Formula; Symmetry; Case; Functional; Remark; Result; experiment
Ni5Pb; R32; -; DFT (PBEsol); -; lowest Γ-point phonon frequency excluding acoustic modes (imaginary reported as negative) 87.62 cm-1; -
ordered Ga0.875Al0.125P; R3m; -; r2SCAN meta-GGA; -; "lowest Γ-point phonon frequency excluding acoustic modes (imaginary reported as negative) 42.20 cm-1; mean κ_lat (T = 300 K) 61.10 W/m-K; lattice contribution to the thermal conductivity normal to the c axis at 300 K 69.15 W/m-K; κ_L along the c axis at 300 K 45.01 W/m-K; mean phonon thermal conductivity κ_ph at 300 K, excluding phonon-isotope scattering 64.64 W/m-K"; -
CrFe4Pd; F-43m; -; PET-OMat-S (machine-learned potential); -; lowest Γ-point phonon frequency excluding acoustic modes (imaginary reported as negative) 112.8 cm-1; -
CuAu-type NbIr; -; -; HSE12s; -; lowest Γ-point phonon frequency excluding acoustic modes (imaginary reported as negative) 151.1 cm-1; -
MgTlO6Br; P312; at the lattice parameters of MgTlO6I; MACE-MPA-0 (machine-learned potential); -; lowest Γ-point phonon frequency excluding acoustic modes (imaginary reported as negative) 91.19 cm-1; -
TaMn5Al4; P4/mmm; -; MACE-MPA-0 (machine-learned potential); -; lowest Γ-point phonon frequency excluding acoustic modes (imaginary reported as negative) 77.97 cm-1; -
Tl2Cu2HfSe4; C2/m; -; SevenNet-0 (machine-learned potential); -; lowest Γ-point phonon frequency excluding acoustic modes (imaginary reported as negative) 21.92 cm-1; -
ZrNiGe; P63mc; -; PET-OMat-S (machine-learned potential); -; lowest Γ-point phonon frequency excluding acoustic modes (imaginary reported as negative) 133.4 cm-1; -
CdZn5S4Te2; P3m1; -; DFT (PBEsol); -; lowest Γ-point phonon frequency excluding acoustic modes (imaginary reported as negative) 29.11 cm-1; -
CaMg2NBi; P4/mmm; -; DFT (PBEsol); -; "lowest Γ-point phonon frequency excluding acoustic modes (imaginary reported as negative) 81.87 cm-1; 589 nm reflectivity 41.96 %; real refractive index (589 nm) 4.211; optical extinction coefficient at a wavelength of 589 nm 1.367; real refractive index (193 nm) 1.287; optical extinction coefficient at a wavelength of 193 nm 2.146"; -
ordered ZrS1.5Te0.5; Pm; -; rVV10; -; lowest Γ-point phonon frequency excluding acoustic modes (imaginary reported as negative) 68.37 cm-1; -
BaPbC4N4S4; C2; -; SevenNet-l3i5 (machine-learned potential); -; lowest Γ-point phonon frequency excluding acoustic modes (imaginary reported as negative) 29.96 cm-1; -
PtNiSi; P4/nmm; -; DFT (PBEsol); -; "lowest Γ-point phonon frequency excluding acoustic modes (imaginary reported as negative) 98.05 cm-1; phonon resistivity ρ_ph perpendicular to c at T = 300 K 9.395 micro-ohm cm; phonon-induced electrical resistivity in the c direction at 300 K 11.98 micro-ohm cm; electron-phonon coupling parameter 0.110; electron mean free path λ (300 K) 29.68 nm"; PtNiSi (P-62m): resistivity 273 μΩ cm (polycrystal, 300 K, four-probe)
Ta2FeCoPd4; Cmmm; -; DFT (PBEsol); -; lowest Γ-point phonon frequency excluding acoustic modes (imaginary reported as negative) 73.18 cm-1; -
ScNiCuAl; P-3m1; -; DFT (PBEsol); -; lowest Γ-point phonon frequency excluding acoustic modes (imaginary reported as negative) 112.8 cm-1; -
Ca6HfSe2S6; Fm-3m; -; r2SCAN meta-GGA; -; lowest Γ-point phonon frequency excluding acoustic modes (imaginary reported as negative) 85.24 cm-1; -
kesterite copper zinc tin sulfide; -; ε_[001] = +3%, uniaxial; SevenNet-l3i5 (machine-learned potential); -; lowest Γ-point phonon frequency excluding acoustic modes (imaginary reported as negative) 70.46 cm-1; -
FeVF6; Fm-3m; -; DFT (PBEsol); "not the ground state; doubtful: the cells may be in different spin or electronic states, so their differences needn't come from the stated change"; lowest Γ-point phonon frequency excluding acoustic modes (imaginary reported as negative) -693.0 cm-1; -
ordered Ti0.5Hf0.5S0.5Se1.5; P3m1; 1 GPa; r2SCAN+rVV10; -; lowest Γ-point phonon frequency excluding acoustic modes (imaginary reported as negative) 29.28 cm-1; -
Ta3Mo2; I4/mmm; -; PET-OMat-S (machine-learned potential); -; lowest Γ-point phonon frequency excluding acoustic modes (imaginary reported as negative) 67.91 cm-1; -
Cr2FeCoAl8; I4/mmm; -; PET-OMat-S (machine-learned potential); not the ground state; lowest Γ-point phonon frequency excluding acoustic modes (imaginary reported as negative) 125.6 cm-1; -
Lu2B; Fm-3m; -; HSE03; -; lowest Γ-point phonon frequency excluding acoustic modes (imaginary reported as negative) 133.2 cm-1; -
TaVCN; P-3m1; -; DFT (PBEsol); -; "lowest Γ-point phonon frequency excluding acoustic modes (imaginary reported as negative) 96.62 cm-1; phonon resistivity ρ_ph perpendicular to c at T = 300 K 37.61 micro-ohm cm; phonon-induced electrical resistivity in the c direction at 300 K 78.61 micro-ohm cm; electron-phonon coupling parameter 0.650; electron mean free path λ (300 K) 2.454 nm"; -
K2NaUF6; Fm-3m; -; SevenNet-0 (machine-learned potential); -; lowest Γ-point phonon frequency excluding acoustic modes (imaginary reported as negative) -93.29 cm-1; -
CaZn2As2; P-3m1; -; DFT-LDA; -; lowest Γ-point phonon frequency excluding acoustic modes (imaginary reported as negative) 64.81 cm-1; -
Li5Pd; P-62m; -; HISS+SOC; -; lowest Γ-point phonon frequency excluding acoustic modes (imaginary reported as negative) 117.0 cm-1; -
ordered Cd0.25Zn0.25Hg0.5S0.25Te0.75; Amm2; -; DFT (PBEsol); -; lowest Γ-point phonon frequency excluding acoustic modes (imaginary reported as negative) 21.62 cm-1; -
silver indium telluride; R3m; -; HSE03; -; lowest Γ-point phonon frequency excluding acoustic modes (imaginary reported as negative) 27.72 cm-1; -
ordered Mg0.4Zn0.6Te; I-4m2; +1.5% strain along the [110] axis, no transverse cell relaxation; r2SCAN meta-GGA; -; "lowest Γ-point phonon frequency excluding acoustic modes (imaginary reported as negative) 35.46 cm-1; orientationally averaged electronic relative permittivity ε_r,∞ 6.554; n_avg (long-wavelength limit, mean over directions) 2.560"; -
Ni2In; Fd-3m; at the lattice parameters of Cu2In; HSE06 hybrid DFT; doubtful: the run may have ended in a false, metastable or unconverged electronic or spin state; lowest Γ-point phonon frequency excluding acoustic modes (imaginary reported as negative) 110.3 cm-1; -
hexagonal Ni3Sn; -; ε_[1-100] = +2.4%, uniaxial; MACE-MPA-0 (machine-learned potential); -; lowest Γ-point phonon frequency excluding acoustic modes (imaginary reported as negative) 87.71 cm-1; -
Ca2PbBr6; C2/m; +2.4% biaxial strain in (001), no Poisson relaxation; r2SCAN+D3(BJ); -; lowest Γ-point phonon frequency excluding acoustic modes (imaginary reported as negative) 14.32 cm-1; -